Formula; Symmetry; System; Functional; Remark; Result; measured
Ge₁₁Si₅Te₈₄ glass; -; -; r2SCAN with HSE06's shift; "a learned potential made the glass; this method failed a lab check: Tauc gap, between like materials"; theoretical Tauc gap 0.744 eV; -
Ba2Cu2Cd2S5; C2/m; Cu vacancy; r2SCAN with HSE06 band edges; further charges may be stable; "transition level above valence band (0/-1) 0.21 eV; transition level below conduction band (0/-1) 1.98 eV"; -
K6PuO6; R-3; -; r2SCAN+U; -; "quadrupole coupling size (O) 2.70 MHz; highest NQR line (O) 0.765 MHz"; -
vertical MoₓW₁₋ₓS₂ (x = 0.5)/HfSSe heterostructure of monolayers; -; -; HSE06 with r2SCAN's spin-orbit shift; -; "theoretical lower sheet's gap 1.411 eV; theoretical upper sheet's gap 2.051 eV"; -
InSbTe2Se; P21/m; -; HSE06+D3(BJ); -; volume 31 Å³/atom; -
LiZr₂Ta₂C₃O₂; P3m1, #156; -; DFT (r2SCAN); -; bulk modulus 193 GPa; -
Ca4GdO(BO3)3; Cm; -; hybrid DFT (HSE06); -; theoretical band gap 6.2 eV; -
Y₄AgTe₃; Cmmm, #65; -; r2SCAN+rVV10; -; "nearest neighbours (Ag–Y) 2.94 Å; nearest neighbours (Y–Te) 3.05 Å"; -
SrMnBi₂; I4̄m2, #119; at a pressure of 1.5 GPa; DFT (PBEsol); -; net moment 0.0 μB/atom; -
Cs₃NaO₈; C2/m, #12; -; SevenNet-l3i5 (machine-learned potential); without LO-TO splitting; top optical phonon 1159 cm-1; -
La₂Ag₂O₂SeS; P4mm, #99; -; DFT (r2SCAN); -; "highest phonon frequency 532 cm-1; highest longitudinal phonon frequency at gamma 531 cm-1; mean phonon frequency 183 cm-1; Debye temperature of the mean phonon frequency 351 K; widest phonon gap 15 cm-1; zero point energy 34.0 meV/atom"; -
KZrSe₂F; P2₁/m, #11; (0 1 0)-oriented surface, 5.7 Å thick; DFT (r2SCAN); -; surface ionization energy 5.0 eV; -
Ca18HfSn11O42; P1; -; DFT (r2SCAN); -; "shear modulus 72 GPa; Young's modulus 185 GPa"; -
Y₃Fe; Pnma, #62; -; DFT (r2SCAN); -; mean spins within spheres (Fe) 2.43 μB; -
CoPd₄Pt; C2/m, #12; -; r2SCAN + spin-orbit coupling; -; orbital moments (spins along b, Co) 0.082 μB; -
Ta₄Nb₃Au; Pmmm, #47; -; DFT (r2SCAN); -; states at the Fermi level 0.85 per eV per atom; -
Cs5BrCl4; I4/m; -; r2SCAN+rVV10; -; volume 43 Å³/atom; -
NaI; Fm-3m; -; vdW-DF-cx; -; "elastic constant C33 36.7 GPa; elastic constant C44 6.9 GPa; elastic constant C66 6.9 GPa"; C44 7.33 GPa (cubic, single crystal)
SrRhAl₄; Pmma, #51; -; DFT (r2SCAN); -; "shear modulus 46.4 GPa; Young's modulus 113 GPa; Poisson ratio 0.22; density 4.18 g/cm³; hydrostatic bulk modulus 63.1 GPa; universal anisotropy index 0.80"; -
LaHfNO₂; Pmma, #51; at a pressure of 5 GPa; DFT (r2SCAN); -; theoretical smallest direct gap 1.710 eV; LaHfNO2 (Pnma) at ambient pressure: band gap 3.35 eV
BaZn2Sn2; P4/nmm; (100) surface, ending in BaZn2Sn2 over BaZn2Sn2; DFT (r2SCAN); -; surface energy 0.7 J/m2; -
MnCoGa; I4mm, #107; (1 0 0)-oriented surface, 4.4 Å thick; DFT (PBEsol); -; "density of states within about 0.2 eV of the Fermi level 0.703 states/eV per atom; spin polarisation near the Fermi level -11.99 %; largest spin moment on one atom 3.679 μB"; -
IrAgZn2; Fm-3m; -; DFT (r2SCAN); -; "permittivity at 633 nm (ε1) -9.9; permittivity at 633 nm (ε2) 16"; -
Ti₃NbGa₂; P3̄m1, #164; -; DFT (r2SCAN); -; "shear modulus 76.1 GPa; Young's modulus 193 GPa; Poisson ratio 0.27; density 6.46 g/cm³; hydrostatic bulk modulus 137 GPa; universal anisotropy index 0.04"; -